Simulation summary

With DFT-HSE06, we obtain for ordered Si0.5Ge0.5 (R-3m, no. 166) a calculated smallest valence-to-conduction band gap at the same k-point of 1.226 eV.

Calculations on 4H hexagonal metallic silver (-4.5% biaxial strain parallel to (0001)) with DFT-r2SCAN yield a basal-plane ρλ of 7.968 10⁻¹⁶ Ω m², an out-of-plane (c-axis) ρλ product of 8.934 10⁻¹⁶ Ω m² and a mean biaxial stress (tension positive) of -12.82 GPa.

Calculations on RbLuHf2O6 (Pmc21) with r²SCAN+rVV10 yield a theoretical density of 9.07 g/cm3, an energy relative to competing phases of 45 meV per atom and an E_coh per atom of 7.11 eV per atom.

Calculations on LiSb2As (P4/mmm, no. 123) with r²SCAN+rVV10 yield a magnetization M of 0.00 μB per atom.

With PBEsol+DMFT at 600 K with a fixed double counting, we obtain for Mn3IrC (Pm-3m, no. 221) (double counting: fixed, kelvin: 600) a minimum of the magnetic-ion character at the VBM and at the CBM (DMFT, 0 if gapless or if the gap is set by a wide band) of 0.0 %.

With DFT-PBEsol, we obtain for La2ScRu (Pnma, no. 62) a formation energy of -0.19 eV per atom.

Calculations on ordered InP0.5Sb0.5 (R-3m, no. 166) with PET-OMat-S (machine-learned potential) yield a K0 of 50 GPa.

With a calculation of effective masses (r²SCAN on HSE06+D3's structure, without spin-orbit coupling), we obtain for GaSI (Pca21) a smallest principal effective mass of holes of 1.45 m₀, a largest principal effective mass of holes of 12.89 m₀, a splitting between the top two valence bands at the VBM of 0.04 eV, a minimum energy separation to the next conduction band for states near the CBM of 0.18 eV and a smallest energy separation to the next band among states near the valence band maximum of 0.00 eV.

Calculations on zinc-blende ZnS (F-43m) (+1% uniaxial strain along [110]) with PBE+D4+U yield a mh* (harmonic average over directions) of 0.405 m₀, a strain-induced change in total energy of 0.469 meV per atom and a uniaxial stress (tension positive) of 0.930 GPa. As measured, unstrained ZnS (zincblende, F-43m) has a hole mass of 0.59 m_e (300 K).

With DFT-PBEsol, we obtain for SnSiC2 (P63mc) (+1.5% uniaxial strain along [11-20]) a mh* (harmonic average over directions) of 0.496 m₀, a strain-induced change in total energy of 2.576 meV per atom and a uniaxial stress (tension positive) of 4.356 GPa.

Calculations on Cs2UO4 (caesium uranate) (I4/mmm, no. 139) with r²SCAN+rVV10 yield a volume of 20.2 Å3/atom.

Calculations on LuIn3 (Pm-3m, no. 221) with DFT-r2SCAN yield a lowest zone-centre optic mode frequency (negative when imaginary) of 88.23 cm⁻¹, a λe-ph of 0.496 and an average distance an electron travels between collisions at 300 K of 10.07 nm.

With a learned potential, quasi-harmonic to first order, on a structure that the potential relaxed and DFT didn't, we obtain for Na7Pt3 (P63mc, no. 186) a mean linear thermal expansivity at 300 K calculated with a machine-learned force field (MLFF) of 25.9 ppm/K, a mean Grüneisen constant at 300 K using a machine-learned force field of 0.93, a MLIP-predicted isochoric thermal pressure coefficient at 300 K of 1.54 MPa/K, an axial thermal expansivity along a at T = 300 K using a machine-learned force field of 29.7 ppm/K, an αb (300 K, MLIP) of 29.7 ppm/K and a linear thermal expansion coefficient αc at 300 K calculated with a machine learning interatomic potential of 18.4 ppm/K.

Calculations on fcc Ir (Fm-3m) (at 7.5 GPa) with MEAM (force field) yield a volume of 13.9 Å3/atom. When Ir (Fm-3m) at ambient pressure is measured, the volume is 14.15 Å³/atom (diffraction).

Calculations on ordered Ge0.5Si0.5C (P-4m2, no. 115) (uniaxial strain ε = +0.5% along [001]) with revPBE+D3(BJ) yield a conduction-band effective mass of 0.30 m₀.

With PBE+D3(BJ), we obtain for SiGe3O8 (Immm) (+1.5% biaxial strain in the (001) plane) a strain-induced change in total energy of 8.078 meV per atom and a mean biaxial stress (tension positive) of 8.997 GPa.